Calculated properties

DFT (r2SCAN) run on SrAlBO4 (space group P6_3, no. 173) finished: calculated density = 3.82 g cm⁻³, cohesive energy Ec = 6.37 eV/atom
PET-OMAD-S (machine-learned potential) run on B2 TiOs (space group Pm-3m) finished: vL (polycrystal) = 5.338 km/s, speed of sound (shear waves, polycrystal) = 2.941 km/s, Debye temperature from elastic wave velocities = 401.7 K
PET-OMAD-S+D3(BJ) (machine-learned potential) run on WSeS (space group C2/m, no. 12), 2D sheet, 1-layer slab finished: energy of cleavage = 0.9 J/m²
DFT (PBEsol) run on rutile OsO2, biaxial ε∥ = -1.5%, (110) plane finished: computed VBM–CBM gap = 0.0 eV
r2SCAN+rVV10 run on Hg2SiF6 (space group P2_12_12_1, no. 19) finished: computed direct band gap = 3.21 eV
DFT (PBEsol) run on NbV4C4 (space group I4/m, no. 87) finished: calculated density = 6.30 g cm⁻³, electronic density of states at the Fermi level N(EF) = 0.72 per eV per atom
DFT (PBEsol) run on AgInPBr (space group I212121), at 4 GPa finished: computed direct gap Eg,dir = 0.564 eV
DFT (r2SCAN) run on NaGaS (space group C2/m, no. 12) finished: computed VBM–CBM gap = 1.1 eV
DFT (r2SCAN) run on Sr2Al2SnSi (space group Imm2) finished: cell volume per atom = 27 Å^3/atom
PET-OMAD-S (machine-learned potential) run on defect chalcopyrite CdIn2Te4 (remark: without LO-TO splitting) finished: maximum zone-center phonon frequency (no LO-TO splitting) = 174 1/cm [experiment: CdIn2Te4 (I-42m): highest zone-centre phonon = 169 cm⁻¹ (infrared reflectivity)]
DFT (PBEsol) run on Rb3KI4 (space group Pm-3m, no. 221) finished: extraordinary minus ordinary refractive index = 0.000
DFT-LDA run on ullmannite-type PdSbS (space group P2_13, no. 198) finished: cell volume per atom = 19 Å^3/atom
r2SCAN+rVV10 run on TlPb4SbO6 (space group Cmm2, no. 35) finished: cell volume per atom = 20 Å^3/atom
r2SCAN+rVV10 run on Be2AlCN (space group R3m, no. 160) finished: total magnetic moment per atom = 0.0 Bohr magnetons per atom
DFT (r2SCAN) run on TaON (space group I41md) finished: computed VBM–CBM gap = 1.9 eV [experiment: TaON (P21/c): band gap = 2.4 eV (powder, metal-loaded photocatalyst)]
r2SCAN+U run on CsCo2F7 (space group I4/mcm, no. 140) finished: calculated density = 4.25 g cm⁻³
DFT (PBEsol) run on Zn2STe (space group R3m), -1.5% uniaxial strain along [0001] finished: stiffness matrix element C13 = 39.39 GPa, stiffness matrix element C33 = 116.4 GPa, stiffness matrix element C44 = 23.87 GPa, energy difference ΔE with respect to the unstrained lattice = 1.867 meV atom⁻¹, uniaxial normal stress (compression negative) = -1.445 GPa, Poisson's ratio (Hill) = 0.309
DFT (r2SCAN) run on KLi2CuF5 (space group Amm2, no. 38) finished: formation energy = -2.7 eV/atom
r2SCAN+rVV10 run on Ac4SbTe7 (space group P-4m2, no. 115) finished: min. plasma freq. over all directions = 0.14 eV, maximum plasma frequency over all directions = 5.67 eV, root mean square Fermi velocity = 13.77 10⁵ m/s, ρ × λ = 31.6 10⁻¹⁶ Ω m², resistivity–mean free path product along the most favorable axis = 21.1 10⁻¹⁶ Ω m², spin polarization of the current (negative for minority spin) = 0.0 %
DFT (PBEsol) run on Th2ZrIr3Sn3 (space group Amm2, no. 38) finished: total magnetic moment per atom = 0.0 Bohr magnetons per atom
DFT (PBE) run on Zr2CN (space group P4/mmm, no. 123), (110)-oriented surface, thickness t = 13.8 Å finished: computed VBM–CBM gap = 0.0 eV
DFT (PBE) run on IrPtO4 (space group Cmmm), (100) surface, 12.9 Å film finished: average nearest-neighbor distance = 1.989 Å, film thickness (nucleus to nucleus) = 12.24 Å, shortest interatomic distance = 1.971 Å
DFT (r2SCAN) run on Mn3V3O8 (space group C2/m, no. 12) finished: computed VBM–CBM gap = 0.4 eV
PET-OMAD-S (machine-learned potential) run on strontiofluorite (SrF2) finished: Poisson's ratio (Hill) = 0.293, vL (polycrystal) = 5.267 km/s, speed of sound (shear waves, polycrystal) = 2.848 km/s, Debye temperature from elastic wave velocities = 376.4 K [experiment: Poisson's ratio = 0.29 (cubic, polycrystal, 293 K), longitudinal speed of sound = 5.248 km/s (fluorite, 295 K, Hill average of single-crystal constants, ultrasonic pulse), transverse speed of sound = 2.84 km/s (fluorite, polycrystal), Debye temperature = 380 K]
GW (G0W0@PBE) run on MgZnO2 (space group P3m1, no. 156), +4.5% [0001] uniaxial strain finished: computed direct gap Eg,dir = 3.395 eV [experiment: MgZnO2 (alloy, P63mc): band gap = 4.5 eV (film)]
DFT (r2SCAN) run on Zr2Nb3Re (space group R-3m, no. 166) finished: calculated density = 9.22 g cm⁻³, cohesive energy Ec = 6.53 eV/atom, electronic density of states at the Fermi level N(EF) = 1.04 per eV per atom
DFT (r2SCAN) run on LuSnGe (space group Cmcm, no. 63) finished: calculated density = 9.05 g cm⁻³, cohesive energy Ec = 4.38 eV/atom, electronic density of states at the Fermi level N(EF) = 0.372 per eV per atom
DFT (r2SCAN) run on MgSi2B2O8 (space group Pnma, no. 62) finished: cell volume per atom = 10 Å^3/atom
DFT (r2SCAN) run on Hf3Ti2Rh3 (space group P6_3/mcm, no. 193) finished: calculated density = 11.22 g cm⁻³, energy relative to competing phases = 4 meV atom⁻¹, cohesive energy Ec = 6.32 eV/atom, electronic density of states at the Fermi level N(EF) = 0.91 per eV per atom
r2SCAN+rVV10 run on TlReO4 (space group I41/a) (remark: without LO-TO splitting) finished: maximum zone-center phonon frequency (no LO-TO splitting) = 985 1/cm
hybrid DFT (HSE06) run on Na2PtTe2 (space group Immm) finished: computed direct band gap = 1.65 eV
DFT (PBEsol) run on CsK2Au2 (space group I4/mmm, no. 139) finished: total magnetic moment per atom = 0.0 Bohr magnetons per atom